Compound & Space group & System & Functional & Remark & Result & lab value \\
\hline
ordered AlP$_{0.5}$As$_{0.5}$ & R3 & - & HISS & - & theoretical largest energy gap near the Fermi level 1.810 eV; theoretical E$_{gap}$ (HOMO-LUMO) 1.810 eV & - \\
trizinc divanadate & Cmce & Ti-for-vanadium substitution ($\mathrm{Ti_{V}}$), substituted fraction x = 1/4 & DD-r2SCANH & doubtful: a hybrid seldom loses a moment, so this one has probably kept a false state from its start & theoretical largest energy gap near the Fermi level 4.041 eV; theoretical E$_{gap}$ (HOMO-LUMO) 0.000 eV; total spin moment m$_{s}$ of the cell 0.000 Bohr magnetons; maximum local spin moment 0.156 Bohr magnetons & undoped Zn3V2O8 (Cmce): band gap 2.96 eV (powder, UV-vis absorption edge with integrating sphere) \\
Ba$_{2}$CN$_{2}$BrI & Cm & As-for-N substitution (AsN) (site 1 of 2), substituted fraction x = 1/8 & r2SCAN & - & theoretical largest energy gap near the Fermi level 3.134 eV; theoretical E$_{gap}$ (HOMO-LUMO) 3.134 eV & - \\
AsS$_{2}$ & P2$_{1}$ & Ru-for-S substitution (RuS) (site 8 of 8), substituted fraction x = 1/16 & LDA & - & theoretical largest energy gap near the Fermi level 0.442 eV; theoretical E$_{gap}$ (HOMO-LUMO) 0.000 eV & - \\
Sc$_{4}$InAlN$_{6}$ & P2/m & neutral interstitial O atom ($\mathrm{O_{i}}$), calculated in a cell of 24 atoms & LMBJ & - & theoretical largest energy gap near the Fermi level 1.853 eV; theoretical E$_{gap}$ (HOMO-LUMO) 1.853 eV & - \\
strontium dialuminate & C2/c & Cu-for-Al substitution (CuAl) (site 2 of 2), substituted fraction x = 1/16 & HSE06 & - & theoretical largest energy gap near the Fermi level 2.916 eV; theoretical E$_{gap}$ (HOMO-LUMO) 2.098 eV; total spin moment m$_{s}$ of the cell 2 Bohr magnetons; maximum local spin moment 1.058 Bohr magnetons & SrAl4O7 (C2/c): optical gap 5.11 eV (powder, doped with 15% Dy3+, combustion synthesis, UV absorption) \\
SrAgP & P63/mmc & Ca substituting for Sr, 1 in 18 & r2SCAN & - & theoretical largest energy gap near the Fermi level 0.591 eV; theoretical E$_{gap}$ (HOMO-LUMO) 0.591 eV & - \\
BiSb$_{5}$Se$_{6}$Te$_{3}$ & P1 & - & LDA & - & theoretical largest energy gap near the Fermi level 0.344 eV; theoretical E$_{gap}$ (HOMO-LUMO) 0.344 eV & - \\
bismuth(I) iodide & P$\bar{1}$ & neutral Bi vacancy (VBi) (site 4 of 4), calculated in a cell of 32 atoms & rVV10 & - & theoretical largest energy gap near the Fermi level 0.343 eV; theoretical E$_{gap}$ (HOMO-LUMO) 0.000 eV & undoped BiI (C2/m): band gap 0.09 eV (ARPES) \\
h-yttrium indate & - & Pb-for-In substitution (PbIn), substituted fraction x = 1/6 & HSE06 & - & theoretical largest energy gap near the Fermi level 1.383 eV; theoretical E$_{gap}$ (HOMO-LUMO) 0.739 eV; total spin moment m$_{s}$ of the cell 1 Bohr magnetons; maximum local spin moment 0.217 Bohr magnetons & undoped YInO3 (P63cm): band gap 3.8 eV (powder, diffuse reflectance edge) \\
NaCaClBr$_{2}$ & Cmcm & - & HSE06 & - & theoretical largest energy gap near the Fermi level 5.522 eV; theoretical E$_{gap}$ (HOMO-LUMO) 5.522 eV & - \\
GaPSSe$_{3}$ & P1 & - & HSE06 & - & theoretical largest energy gap near the Fermi level 2.677 eV; theoretical E$_{gap}$ (HOMO-LUMO) 2.677 eV & - \\
MgZnSiO4 & Pmc21 & - & HSE06 & - & theoretical largest energy gap near the Fermi level 5.484 eV; theoretical E$_{gap}$ (HOMO-LUMO) 5.484 eV & - \\
Na$_{4}$UO$_{5}$ & I4/m & vanadium-for-U substitution, substituted fraction x = 1/4 & DD-RSH-CAM & doubtful & theoretical largest energy gap near the Fermi level 2.876 eV & - \\
monoclinic aluminum orthoniobate & - & Sb-for-Nb substitution (SbNb), substituted fraction x = 1/6 & HSE06 & - & theoretical largest energy gap near the Fermi level 5.052 eV; theoretical E$_{gap}$ (HOMO-LUMO) 5.052 eV & - \\
ZrW2O8 & Pmn21 & Se substituting for O (site 4 of 6), 1 in 32 & AM05 & - & theoretical largest energy gap near the Fermi level 2.194 eV; theoretical E$_{gap}$ (HOMO-LUMO) 2.194 eV & undoped ZrW2O8 (P213): band gap 4.0 eV (powder) \\